Calculated properties

Crystal	Space group	observed	Theory	Volume [Å³ per atom]
CaY2Au4Al	R-3m	-	r²SCAN	21.4
Ta3SeBr6Cl	P3m1	-	r²SCAN+rVV10	25.3
tetragonal Ti2MgN2	P4/nmm, tetragonal	-	r²SCAN	11.7
Na3BO3	P21/c	volume = 12.18 Å³/atom (diffraction)	r²SCAN	11.9
orthorhombic VAg2I3O11	Pbca, orthorhombic	-	HSE06	15.0
rock-salt HfN	Fm-3m	volume = 11.53 Å³/atom (diffraction)	LDA	11.2
tetragonal MoIn2O6	P42/mnm, tetragonal	-	HSE06	12.2
trigonal AlMgRbCl6	P-31c, trigonal	-	r²SCAN+rVV10	27.4